r2SCAN meta-GGA predicts that orthorhombic MgB2C2 (Pnnm) has a minimum optical phonon frequency ω_min at the Γ point (imaginary modes negative) of 152.8 1/cm, a direction-averaged lattice contribution to the thermal conductivity at 300 K of 47.87 W/(m K) and an isotopically pure lattice thermal conductivity κ_pure at 300 K, averaged over x, y and z of 54.83 W/(m K).
BEEF-vdW predicts that hexagonal NaCuSe (P63/mmc) has a minimum optical phonon frequency ω_min at the Γ point (imaginary modes negative) of 55.13 1/cm.
HSE06 hybrid DFT predicts that tetragonal InGaAsP (P-4m2) (-1.5% uniaxial strain along [001]) has a minimum optical phonon frequency ω_min at the Γ point (imaginary modes negative) of 54.32 1/cm.
DFT (PBEsol) predicts that Ta4AlW5 (P4/mmm) has a minimum optical phonon frequency ω_min at the Γ point (imaginary modes negative) of 47.89 1/cm.
r²SCAN+rVV10 gives Cu2WBr6 (R-3) a minimum optical phonon frequency ω_min at the Γ point (imaginary modes negative) of 46.67 1/cm.
r2SCAN meta-GGA predicts that rhombohedral lanthanum gallium oxide (R-3c) (+2.4% biaxial strain in the (0001) plane) has a minimum optical phonon frequency ω_min at the Γ point (imaginary modes negative) of 70.99 1/cm, an average ε_∞ of 4.694, a directionally averaged long-wavelength refractive index of 2.167 and a refractive index difference n_e − n_o of -0.067.
HSE06 hybrid DFT predicts that Ni5Al3 (Cmmm) (-1% biaxial strain in the (100) plane) has a minimum optical phonon frequency ω_min at the Γ point (imaginary modes negative) of 129.3 1/cm.
DFT (PBEsol) predicts that alpha-germanium(II) telluride (-0.8% biaxial strain in the (10-10) plane) has a minimum optical phonon frequency ω_min at the Γ point (imaginary modes negative) of 61.88 1/cm, a direction-averaged lattice contribution to the thermal conductivity at 300 K of 4.487 W/(m K), a lattice thermal conductivity κ_⊥ (normal to c) at 300 K of 4.749 W/(m K), a lattice contribution to the c-axis thermal conductivity at 300 K of 3.963 W/(m K) and an isotopically pure lattice thermal conductivity κ_pure at 300 K, averaged over x, y and z of 4.590 W/(m K). In experiments on GeTe (rhombohedral, R3m), the thermal conductivity is 8 W/(m K) (300 K, total, p-type with high carrier concentration). In experiments on unstrained GeTe (R3m), the thermal conductivity is 1.75 W/(m K) (polycrystal, 295 K, less the electrons' part, laser flash) and the thermal conductivity is 7 W/(m K) (300 K).
HSE06 hybrid DFT predicts that beta-nickel monoaluminide (+2.25% shear strain between [001] and [110]) has a minimum optical phonon frequency ω_min at the Γ point (imaginary modes negative) of 276.8 1/cm.
MACE-MPA-0 (machine-learned potential) predicts that hexagonal yttrium dicarbide (YC2) (P6/mmm) (on the lattice of YB2) has a minimum optical phonon frequency ω_min at the Γ point (imaginary modes negative) of -314.2 1/cm.
AM05 predicts that hexagonal ZrAgAl (P-6m2) (+1.5% uniaxial strain along [0001]) has a minimum optical phonon frequency ω_min at the Γ point (imaginary modes negative) of 107.2 1/cm.
HSEsol gives orthorhombic V3Cu (Cmmm) a minimum optical phonon frequency ω_min at the Γ point (imaginary modes negative) of 83.30 1/cm.
HSE06 hybrid DFT predicts that tetragonal Na2TlPSe4 (I-42m) has a minimum optical phonon frequency ω_min at the Γ point (imaginary modes negative) of 25.57 1/cm.
SevenNet-l3i5 (machine-learned potential) gives tetragonal Y2BiO2 (I4/mmm) (+2.4% biaxial strain in the (100) plane, other dimensions held) a minimum optical phonon frequency ω_min at the Γ point (imaginary modes negative) of 48.53 1/cm.
DFT (PBEsol) gives hexagonal CsPdH3 (P63/mmc) a minimum optical phonon frequency ω_min at the Γ point (imaginary modes negative) of 33.26 1/cm.
r2SCAN meta-GGA gives orthorhombic FeSeS (Pmn21) (+0.75% shear strain between [010] and [001]) a minimum optical phonon frequency ω_min at the Γ point (imaginary modes negative) of 165.0 1/cm, a direction-averaged lattice contribution to the thermal conductivity at 300 K of 25.32 W/(m K) and an isotopically pure lattice thermal conductivity κ_pure at 300 K, averaged over x, y and z of 28.08 W/(m K).